DFT results

Q: What does PBE give for the scandium iron germanide ScFe₂Ge₂ (Pbcm)?
A: The average volume per atom is 14.4 Å³ per atom.

Q: What does MACE-MPA-0 (machine-learned potential) give for the tantalum niobium silicide TaNbSi (P3m1)?
A: The incompressibility is 150 GPa.

Task: estimate the r²SCAN result for ThAuPo (P4/nmm).
Answer: magnetization M 0.00 Bohr magnetons per atom

Q: What does PBE+D3 give for the (110) surface of ZnCl₂ (zinc(II) chloride) (I4̄2d) (9.7 Å film)?
A: The E_vac − E_VBM is 7.64 eV.

Q: What does r2SCAN+rVV10 give for Sc₂ClF₅ (Cmmm)?
A: The density ρ is 2.24 g/cc, the decomposition energy ΔE_d (compound minus competing phases) is 23 meV per atom and the cohesive energy E_c is 5.73 eV per atom.

Q: What does r2SCAN+rVV10 give for AgBr5Cl4 (I-4)?
A: The formation enthalpy is -0.17 eV per atom.

Q: What does r2SCAN+rVV10 give for the (100) surface of protactinium tin boride Pa₃SnB (Pm3̄m)?
A: The surface formation energy is 1.43 J/m^2.

Q: What does PBE give for the cesium platinum germanide CsPt₂Ge₂ (Fmmm)?
A: The density ρ is 8.14 g/cc, the cohesive energy E_c is 4.32 eV per atom and the total density of states (TDOS) at E_F is 0.24 per eV per atom.

Task: estimate the r²SCAN result for I₂O₅ (iodic anhydride) (C2).
Answer: density ρ 5.20 g/cc and cohesive energy E_c 2.57 eV per atom
Experimentally, I2O5 (P21/c) has a density of 4.98 g/cm³ (298 K).

Task: estimate the r2SCAN+U result for the sodium chromium rhenium oxide Na₂CrReO₆ (Fm3̄m).
Answer: average volume per atom 11.0 Å³ per atom

Task: estimate the r²SCAN result for Pt2AlSbO8 (Imm2).
Answer: average volume per atom 10.6 Å³ per atom

Q: What does PBE0@PBE give for the calcium tin nitride CaSnN₂ (R3̄m)?
A: The computed electronic band gap is 1.85 eV.

Q: What does r2SCAN+U give for CdNiF5 (C2/c)?
A: The average volume per atom is 13.2 Å³ per atom.

Q: What does PBEsol give for Hf (hafnium metal) (Fm3̄m)?
A: The Debye temperature from elastic constants is 223.8 K.
Experiment gives Hf (P63/mmc) a Debye temperature of 252 K (low-temperature value).

Q: What does VASP (HSE06 on PBE+U geometries) give for Al₆Ga₃₀N₃₆ containing antimony as an impurity?
A: The trap energy measured from the top of the valence band is 1.304 eV, the peak temperature in deep level transient spectroscopy is 809 K, the photoluminescence (PL) transition energy is 1.98 eV and the radiative capture coefficient C_n is 2.18 10⁻¹³ cm³/s.

Task: estimate the MACE-MPA-0 (machine-learned potential) result for a neutral Lu antisite on the Ni site in lutetium nickel silicide LuNi₂Si₂ (I4/mmm) (under -1% of biaxial strain in the (001) plane, 25-atom cell, from the pure elements).
Answer: defect formation energy 2.50 eV

Task: estimate the r²SCAN result for Ba(N₃)₂ (barium diazide) (P2₁/m).
Answer: magnetization M 0.00 Bohr magnetons per atom

Task: estimate the PBEsol result for Zn₃STe₂ (I4̄m2) (remark: doubtful).
Answer: ⟨ε_∞⟩ 8.366, mean κ_lat (T = 300 K) 9.692 W/(m·K), κ_L (⊥ c, 300 K) 10.65 W/(m·K), mean phonon thermal conductivity κ_ph at 300 K, excluding phonon-isotope scattering 10.06 W/(m·K) and n_∞ (orientational average) 2.892

Task: estimate the HSE06 result for the barium lutetium magnesium oxide BaLu₂MgO₅ (Cmcm) (no spin).
Answer: formation enthalpy -3.17 eV per atom

Q: What does PBEsol give for rock-salt rubidium iodide (Fm3̄m) (at 1 GPa)?
A: The incompressibility is 16 GPa.
Measurements on RbI (NaCl structure, Fm-3m) at ambient pressure find a bulk modulus of 10.5 GPa (298 K, adiabatic).

Task: estimate the PET-OMat-S (machine-learned potential) result for YP6 (Pm-3m).
Answer: average volume per atom 26.3 Å³ per atom

Q: What does PBEsol with the coupling to phonons give for ZrSiTe (P4/nmm)?
A: The Sommerfeld constant γ is 0.71 mJ/(mol K²).

Q: What does isotropic Eliashberg theory in PBEsol give for Ti4In2CN (P-3m1)?
A: The superconducting transition temperature from isotropic Eliashberg theory is 0.0 K.

Q: What does PBE give for Pu (plutonium) (I4/mmm)?
A: The average volume per atom is 23.2 Å³ per atom.
Experiment gives Pu (P21/m) a volume of 20.03 Å³/atom (diffraction).

Q: What does PBEsol give for Hf₂CN (P4/mmm)?
A: The bulk resistivity at room temperature is 11.4 μΩ-cm.

Task: estimate the PBE result for the lithium zinc manganese selenide LiZnMn₂Se₄ (I4̄).
Answer: density ρ 4.34 g/cc, cohesive energy E_c 3.23 eV per atom and total density of states (TDOS) at E_F 0.38 per eV per atom

Task: estimate the AFQMC on the volume (with the RPA's size correction and r2SCAN's curve) result for 3C-carborundum (F4̄3m).
Answer: volume from auxiliary-field quantum Monte Carlo 10.36 Å³ per atom and bulk modulus K calculated with AFQMC 225 GPa
In the lab, it shows a volume of 10.35 Å³/atom (diffraction) and a bulk modulus of 227 GPa (3C, Raman).

Q: What does PBE give for ScTaCo2Sb2 (I-42d)?
A: The density ρ is 8.99 g/cc and the cohesive energy E_c is 5.21 eV per atom.

Task: estimate the r2SCAN+U+rVV10 result for CsMo₂OBr₅ (P4/mmm).
Answer: maximum local magnetic moment 1.34 μ_B and saturation magnetisation μ_0M_s 0.00 T

Task: estimate the r²SCAN result for inverse spinel CuGa2O4 (Imma).
Answer: formation enthalpy -1.68 eV per atom
Experiment gives CuGa2O4 (Fd-3m) a formation enthalpy of -1.8182 eV/atom (298 K).

Task: estimate the r2SCAN+rVV10 result for TlGdS2 (R-3m).
Answer: maximum local magnetic moment 6.97 μ_B, saturation magnetisation μ_0M_s 0.00 T and FM stabilisation energy against the most favourable competing order -3 meV per magnetic atom

Task: estimate the PBEsol result for YLu2F9 (P-3m1).
Answer: lowest ω_opt(Γ) (< 0 if imaginary) 32.08 cm-1 and ⟨ε_∞⟩ 2.415